crystal	space group	case	functional	remark	calculated VBM–CBM gap [eV]	measured
Zr<sub>2</sub>RuRh<sub>5</sub>B	I4mm	-	r2SCAN meta-GGA	-	0.00	-
AgAuCd<sub>4</sub>Ga<sub>2</sub>O<sub>8</sub>	C2	-	TPSS	-	0.00	-
zinc telluride (ZnTe)	-	on the r2SCAN+rVV10 structure	HSE06 with spin-orbit coupling	-	2.01	band gap = 2.28 eV (zincblende, 300 K)
CaZn<sub>2</sub>Sn<sub>2</sub>	P2<sub>1</sub>/m	-	r2SCAN meta-GGA	-	0.00	-
AgAu5In4Sb4	P-1	at 3 GPa	DFT-LDA	-	0.00	-
LiBeAs	P6<sub>3</sub>mc	-	HSE06 hybrid DFT	-	1.97	-
W2RuN	P-6m2	-	DFT-LDA	-	0.00	-
Ir<sub>3</sub>Al<sub>3</sub>Si	R-3m	on the lattice of Co3Al3Si	r2SCAN meta-GGA	-	0.00	-
MgZn<sub>2</sub>O<sub>3</sub>	P3m1	+1.5% biaxial strain in the (0001) plane	HSE06 hybrid DFT	-	2.94	MgZn2O3 (alloy, P63mc): band gap = 3.99 eV (film, optical transmission)
AgCuAs2S2	P2_1/c	m/n superlattice, m = 2, n = 2	DFT-LDA	-	0.00	-
spinel manganese thiochromite	Fd-3m	-	r²SCANh	-	1.87	-
TaOAt2	C2/m	-	HSE06 hybrid DFT	-	1.38	-
Sr<sub>3</sub>Pa<sub>2</sub>ZrN<sub>6</sub>	C2/m	-	HSE06 hybrid DFT	-	0.00	-
Ag<sub>4</sub>SbTe<sub>2</sub>	C2	-	HSE06 hybrid DFT	-	0.00	-
ZrSnPt<sub>3</sub>Se<sub>10</sub>	P3m1	+1.6% biaxial strain in the (0001) plane	vdW-DF-C09	-	0.00	-
Rb<sub>2</sub>Pm<sub>2</sub>HfSe<sub>6</sub>	C2/m	-	r²SCAN+rVV10	4f levels left out	1.91	-
defect chalcopyrite zinc indium telluride	-	-	r²SCAN+rVV10	-	1.37	band gap = 1.4 eV (indirect, photoconductivity)
ordered Mg<sub>0.25</sub>Zn<sub>0.75</sub>S<sub>0.25</sub>Te<sub>0.5</sub>Se<sub>0.25</sub>	Pmm2	-	DFT (PBEsol)	-	1.01	-
Co<sub>2</sub>PtNi (100)	I4/mmm	3.6 Å film	HSE12s	-	0.00	-
Al<sub>8</sub>Si	I4/mmm	-	r2SCAN meta-GGA	-	0.00	-
K<sub>3</sub>Sc<sub>3</sub>MoO<sub>8</sub>	C2/m	-	HSE06 hybrid DFT	-	1.78	-
NiInF<sub>6</sub>	P-1	-	HSE06 hybrid DFT	-	2.87	-
InAlSe2	I4/mcm	-	HSE06 hybrid DFT	-	0.00	-
C<sub>2</sub>H<sub>14</sub>F<sub>2</sub>Fe<sub>2</sub>N<sub>2</sub>O<sub>10</sub>S<sub>2</sub>	P-1	-	r²SCAN+U+rVV10	-	3.68	-
Mg<sub>6</sub>MnVO<sub>8</sub>	P4/mmm	-	r²SCAN+U	-	2.15	-
8H-carborundum	-	-	an optimally tuned hybrid	-	2.99	band gap = 2.86 eV (8H, indirect, exciton gap)
boron monoselenide (BSe)	R-3m	-	HSE06 hybrid DFT	-	2.60	-
MgMnSe<sub>2</sub>	R3m	-	HSE06 hybrid DFT	-	3.19	-
Na<sub>2</sub>MnI<sub>2</sub>Br<sub>2</sub>	Cmmm	-	HSE06 hybrid DFT	-	3.71	-
TaW<sub>4</sub>Ge<sub>2</sub>Si<sub>8</sub>	I4/mmm	-	r2SCAN meta-GGA	-	0.00	-
AgCd<sub>2</sub>AlSe<sub>4</sub>	Cm	-3% uniaxial strain along [100]	GLLB-SC	-	1.35	-
CuHg(SeO<sub>3</sub>)<sub>2</sub>	P2<sub>1</sub>/c	-	r²SCAN+U	-	2.34	-